cobalt chloride (I-42d) by r2SCAN+U+rVV10 => largest local moment 2.57 Bohr magnetons, net magnetization 0.00 T, energy by which FM order is favored over the best competing order -23.8 meV per magnetic atom; vs experiment: CoCl2 (rhombohedral, R-3m): ordered moment = 3.1 μB (for Co, neutron diffraction)
Li2Ag4P6O18·2H2O (P-1) by DFT-HSE06 => calculated minimum direct band gap 4.34 eV, calculated electronic band gap Eg with SOC included 4.25 eV
Cu2AlBS4 (I-4), at 600 K by DFT-r2SCAN => phonon frequency below which 50% of the heat is carried for a grain size of 100 nm 54 cm^-1, phonon frequency below which 90% of the heat is carried for a grain size of 100 nm 106 cm^-1
AuSiTe (Pnma) by r2SCAN+rVV10 => Au 5d orbital occupancy per atom 9.6, normalized first moment of the occupied Au 5d projected density of states about EF -4.52 eV, Si 3p orbital occupancy per atom 2.7, normalized first moment of the occupied Si 3p projected density of states about EF -3.96 eV, Te 5s orbital occupancy per atom 1.8, normalized first moment of the occupied Te 5s projected density of states about EF -11.19 eV
Mg2Ni2PtZn5 (P4/mbm) by DFT-r2SCAN => worst-axis resistivity scaling figure of merit ρ0 × λ 18.1 ×10⁻¹⁶ Ω m²
copper(II) gallate (I4_1/amd) by r2SCAN+U => asymptotic Curie temperature -19 K
GeV4Te8 (F-43m) by r2SCAN+rVV10 => DOS at EF with SOC 1.01 per eV per atom
HfxSi1−xO2 (x = 0.925) (P2_1/c), statistically disordered mixed crystal by DFT-HSE06 => calculated electronic band gap Eg with SOC included 5.68 eV
Na17Al5O16 (Cm) by DFT-r2SCAN => ΔE(VB1–VB2) 0.00 eV
FeCoNi3Pt3 (C2/m) by DFT-r2SCAN => polycrystalline longitudinal elastic wave velocity vl 5.062 km/s, speed of sound (shear waves, polycrystal) 2.721 km/s, Debye temperature ΘD from the average sound velocity 386.0 K
Cs4U(SCN)8 (P4/n) by r2SCAN+rVV10 => average Cs vibrational frequency ωav 48 cm^-1, average U vibrational frequency ωav 109 cm^-1, average C vibrational frequency ωav 756 cm^-1, average N vibrational frequency ωav 552 cm^-1, average S vibrational frequency ωav 213 cm^-1
Cd5TeSe4 (P3m1) by DFT-r2SCAN => r2SCAN band gap without spin-orbit coupling 0.48 eV; vs experiment: CdSe0.8Te0.2 (alloy, P63mc): band gap = 1.56 eV (film, optical absorption)
Sr3C (Cmme), at 2 GPa by DFT (LDA) => DOS within ~0.2 eV of EF 1.081 states/eV per atom
ScIrAl2, thin film exposing the (001) face, thickness t ≈ 14 Å (ordered-cell indices), Ga substitution at the outermost Al sites by DFT-PBEsol => average nearest-neighbour interatomic distance 2.546 Å, thickness between the outermost atoms 13.09 Å, distance from a substituted site to the nearest host atom in the film 2.468 Å
Tb2Ti2O5S2 (I4/mmm), Mg(Tb), at the allowed chemical potentials that minimize its formation energy by r2SCAN with HSE06 band edges (remark: further charges may be stable) => energy of formation for net charge 0 with the electron chemical potential at the VBM 2.04 eV, energy of formation for net charge -1 with the electron chemical potential at the VBM 2.24 eV
KTi5Se8 (C2/m) by DFT-r2SCAN => volume per atom 21.9 Å³/atom
amorphous 71HfO2–23.2Y2O3–5.8Al2O3 (mol%) by r2SCAN+rVV10 (remark: a learned potential made the glass) => ε∞ 4.08, static dielectric constant 19.3
monoclinic HfO2(11-1) on cubic CdTe(100) by r2SCAN+rVV10 with HSE06 band edges => hole barrier from HfO2 into CdTe -3.21 eV, electron barrier from CdTe into HfO2 1.17 eV
Zr3Ir2Cu (Cmmm) by SevenNet-l3i5 (machine-learned potential) (remark: doubtful: it relaxed to a cell whose proportions differ from the given one's by over 8%) => volume per atom 18.1 Å³/atom
ErV17B12 (P4/m) by DFT-r2SCAN => DOS within ~0.4 eV of EF 0.468 states/eV per atom, electron spin polarization in an energy window around EF -2.92 %, largest atomic spin magnetic moment 2.978 Bohr magnetons
CaMg2(PO4)2 (P-3) by DFT-r2SCAN (remark: without LO-TO splitting) => highest Γ-point phonon frequency 1197 cm^-1
CaHgZn2Te4 (I-4) by PET-OMat-S (machine-learned potential) => Voigt–Reuss–Hill shear modulus 11.02 GPa, Young's modulus (Voigt–Reuss–Hill average) 29.84 GPa, elastic constant C11 45.88 GPa, elastic constant C12 30.10 GPa, elastic constant C13 29.04 GPa, elastic constant C33 40.49 GPa
LiLa2Al3 (R-3m) by DFT-r2SCAN => quadrupole asymmetry parameter for aluminum 0.20, absolute value of eQV_zz/h at the aluminum nucleus 6.75 MHz, highest-frequency Al NQR line 2.01 MHz
orthorhombic distrontium silicide by DFT-r2SCAN => mass density 3.37 g/cc, signed distance to the hull of all other phases (positive above) -35 meV/atom, cohesive energy 3.22 eV/atom